| Element | First ionization energy (kJ/mol) |
|---|---|
| Po | 812 |
| Pu | 581 |